Zr2FeCo2 (space group Immm) was studied in r²SCAN, where its volume equals 15.6 Å³ per atom. Ta2Co (space group I4/mcm) was studied in LAK, where its volume equals 16.0 Å³ per atom. Experimentally, Ta2Co (I4/mcm) has a volume of 15.49 Å³/atom (diffraction). YTiMnSi2 (space group I-4m2) was studied in r²SCAN, where its volume equals 17.4 Å³ per atom. Within r2SCAN+rVV10, Rb2KAg3P2 (space group R-3m) is found to have a volume of 27.5 Å³ per atom. Within r²SCAN, LaSc2Pd3 (space group P4/mmm) is found to have a volume of 19.9 Å³ per atom. SrTeO4 (space group Pbcn) was studied in r²SCAN, where its volume equals 15.4 Å³ per atom. As measured, it has a volume of 15.40 Å³/atom (295 K, diffraction). InAlS2Se (space group Cmc21) (biaxial ε∥ = +1.5%, (010) plane) was studied in rev-vdW-DF2, where its volume equals 23.9 Å³ per atom. Within PBEsol+SOC, Hf2CAs (space group P63/mmc) (-2% biaxial strain in the (0001) plane) is found to have a volume of 15.1 Å³ per atom. CaNiPdGeSi (space group P4/nmm) (1/1 SL) was studied in HISS, where its volume equals 16.4 Å³ per atom. BaMg2LaFe (space group P4/mmm) was studied in r²SCAN, where its volume equals 28.4 Å³ per atom. Mg4Au3Ge (space group R-3m) was studied in rMS-RPBEl, where its volume equals 18.0 Å³ per atom. La3Mg3Au2In (space group P-62m) was studied in r²SCAN, where its volume equals 26.1 Å³ per atom. Within r²SCAN, IrIn6O12 (space group R-3) (-0.5% uniaxial strain along [0001]) is found to have a volume of 12.3 Å³ per atom. Eu9MgB20O41S2 (space group P63/m) was studied in GGA-PBE, where its volume equals 10.4 Å³ per atom. Within PET-OMat-S (machine-learned potential), SrO2 (space group Pna21) is found to have a volume of 15.3 Å³ per atom. In experiments on SrO2 (I4/mmm), the volume is 13.76 Å³/atom (diffraction). Within optB88-vdW, zinc blende InN is found to have a volume of 16.4 Å³ per atom. In experiments on InN (P63mc), the volume is 15.39 Å³/atom (diffraction). MnIr2Ni6 (space group P-1) was studied in GGA-PBEsol (remark: not the ground state), where its volume equals 11.4 Å³ per atom. Within vdW-DF-C09, MgZn4S3Te2 (space group Imm2) is found to have a volume of 23.9 Å³ per atom. Sb2O3 (space group P21/c) was studied in LDA, where its volume equals 15.1 Å³ per atom. Measurements on Sb2O3 (Fd-3m) find a volume of 17.10 Å³/atom (diffraction). Within r2SCAN+rVV10, SrPdSb3 (space group Pbcm) is found to have a volume of 26.5 Å³ per atom. Cs2GeF4Br2 (space group I4/mmm) was studied in r2SCAN+SOC, where its volume equals 28.9 Å³ per atom. Within r2SCAN+U, LaMn2O5 (space group Pbam) is found to have a volume of 12.0 Å³ per atom. Within r²SCAN, Ca2Cu5Al5 (space group Pmmm) is found to have a volume of 16.5 Å³ per atom. InAl2NP2 (space group Imm2) was studied in r2SCAN-L, where its volume equals 18.2 Å³ per atom. CsCl-type BaS was studied in r²SCAN, where its volume equals 28.2 Å³ per atom. Experimentally, BaS (Fm-3m) has a volume of 32.58 Å³/atom (diffraction). Within r²SCAN, monoclinic wolframite-type CuWO4 (remark: not the ground state) is found to have a volume of 10.9 Å³ per atom. When CuWO4 (P-1) is measured, the volume is 11.02 Å³/atom (diffraction). Mg2AsN3 (space group Cmc21) was studied in r²SCAN, where its volume equals 12.0 Å³ per atom. TiZr2S5Se (space group Cm) was studied in PET-OMat-S+D3(BJ) (machine-learned potential), where its volume equals 21.1 Å³ per atom. Nb3CoC4 (space group Pm-3m) was studied in PET-OMat-S (machine-learned potential), where its volume equals 10.8 Å³ per atom. Au2AgGe (space group P4/mmm) was studied in r²SCAN, where its volume equals 17.8 Å³ per atom. Within r2SCAN+U, red bronze KMo3O9 (space group C2/m) is found to have a volume of 13.8 Å³ per atom. When it is measured, the volume is 13.59 Å³/atom (diffraction). Au3Cu5 (space group Cmmm) (biaxial ε∥ = +1.2%, (001) plane) was studied in GGA-PBEsol, where its volume equals 13.6 Å³ per atom.